Calculated properties

formula & symmetry & expt. & method & result \\
\hline
CaMgSn₆ & No. 123 & - & r2SCAN & energy above the convex hull 135 meV/atom; atomization energy per atom 3.04 eV per atom; density of states at the Fermi level 0.35 per eV per atom; bare electronic specific heat coefficient γ 6.64 mJ/(mol K²); mass per unit volume 6.17 g/cm3; ΔEf with SOC -0.116 eV per atom \\
MnAl (manganese aluminum) & No. 62 & MnAl (τ (L1_0), P4/mmm): density 5.2 g/cm³ & r2SCAN & energy above the convex hull 44 meV/atom; atomization energy per atom 3.69 eV per atom; density of states at the Fermi level 0.42 per eV per atom; bare electronic specific heat coefficient γ 2.00 mJ/(mol K²); mass per unit volume 4.87 g/cm3 \\
La₃Pd₂Sb₄ & No. 12 & - & r2SCAN+rVV10 & energy above the convex hull 99 meV/atom; atomization energy per atom 4.75 eV per atom; density of states at the Fermi level 0.33 per eV per atom; bare electronic specific heat coefficient γ 6.93 mJ/(mol K²); mass per unit volume 7.70 g/cm3; ΔEf with SOC -1.110 eV per atom \\
YPd₆In₅ & No. 65 & - & r2SCAN & energy above the convex hull 18 meV/atom; atomization energy per atom 4.06 eV per atom; density of states at the Fermi level 0.33 per eV per atom; bare electronic specific heat coefficient γ 9.2 mJ/(mol K²); mass per unit volume 9.98 g/cm3 \\
CrPd6Al & Cmmm & - & r2SCAN & energy above the convex hull 28 meV/atom; atomization energy per atom 4.34 eV per atom; density of states at the Fermi level 0.70 per eV per atom; bare electronic specific heat coefficient γ 13.28 mJ/(mol K²); mass per unit volume 10.16 g/cm3 \\
Pr2Sc3Si4 & Pnma & - & r2SCAN & energy above the convex hull 0.0 meV/atom; density of states at the Fermi level 0.79 per eV per atom; bare electronic specific heat coefficient γ 16.83 mJ/(mol K²); mass per unit volume 4.50 g/cm3 \\
Pu₂Pt₂Sn & No. 127 & - & r2SCAN & energy above the convex hull 12 meV/atom; atomization energy per atom 5.20 eV per atom; density of states at the Fermi level 1.18 per eV per atom; bare electronic specific heat coefficient γ 13.85 mJ/(mol K²); mass per unit volume 14.59 g/cm3; ΔEf with SOC -0.962 eV per atom \\
SnIrO₄ & No. 65 & - & r2SCAN & energy above the convex hull 94 meV/atom; atomization energy per atom 4.94 eV per atom; density of states at the Fermi level 0.14 per eV per atom; bare electronic specific heat coefficient γ 1.98 mJ/(mol K²); mass per unit volume 9.04 g/cm3; ΔEf with SOC -1.330 eV per atom \\
Sr₂Mn₃Sb₂O₂ & No. 139 & - & r2SCAN & energy above the convex hull 0.0 meV/atom; atomization energy per atom 4.18 eV per atom; density of states at the Fermi level 0.23 per eV per atom; bare electronic specific heat coefficient γ 4.86 mJ/(mol K²); mass per unit volume 5.70 g/cm3; ΔEf with SOC -1.504 eV per atom \\
TiCoRhCu & No. 47 & - & r2SCAN & energy above the convex hull 63 meV/atom; atomization energy per atom 5.05 eV per atom; density of states at the Fermi level 0.36 per eV per atom; bare electronic specific heat coefficient γ 3.40 mJ/(mol K²); mass per unit volume 8.93 g/cm3 \\
Fe2Pt3Au & P4/mmm & - & r2SCAN & energy above the convex hull 31 meV/atom; atomization energy per atom 5.20 eV per atom; density of states at the Fermi level 0.66 per eV per atom; bare electronic specific heat coefficient γ 9.30 mJ/(mol K²); mass per unit volume 16.75 g/cm3; ΔEf with SOC -0.223 eV per atom \\
Ni4Cu3Si & I4/mmm & - & r2SCAN & energy above the convex hull 53 meV/atom; atomization energy per atom 4.54 eV per atom; density of states at the Fermi level 0.39 per eV per atom; bare electronic specific heat coefficient γ 7.36 mJ/(mol K²); mass per unit volume 8.72 g/cm3 \\
Rb8Rh3O8 & C2/m & - & r2SCAN+rVV10 & energy above the convex hull 59 meV/atom; atomization energy per atom 3.66 eV per atom; density of states at the Fermi level 0.60 per eV per atom; bare electronic specific heat coefficient γ 26.8 mJ/(mol K²); mass per unit volume 4.25 g/cm3 \\
Sc₄Ti₂Ge₃C₃ & No. 15 & - & r2SCAN & energy above the convex hull 46 meV/atom; atomization energy per atom 5.84 eV per atom; density of states at the Fermi level 0.41 per eV per atom; bare electronic specific heat coefficient γ 11.6 mJ/(mol K²); mass per unit volume 4.77 g/cm3 \\
CrSi2-type niobium digermanide (NbGe2) & - & Sommerfeld coefficient 7.35 mJ/(mol K²) (by heat capacity, on a single crystal), density 8.295 g/cm³ (CrSi2 type, X-ray density) & r2SCAN & energy above the convex hull 0.0 meV/atom; atomization energy per atom 5.06 eV per atom; density of states at the Fermi level 0.47 per eV per atom; bare electronic specific heat coefficient γ 3.33 mJ/(mol K²); mass per unit volume 8.15 g/cm3 \\
Sc₆NiGe₂ & No. 189 & - & r2SCAN & energy above the convex hull 43 meV/atom; atomization energy per atom 4.68 eV per atom; density of states at the Fermi level 0.66 per eV per atom; bare electronic specific heat coefficient γ 14.04 mJ/(mol K²); mass per unit volume 4.35 g/cm3 \\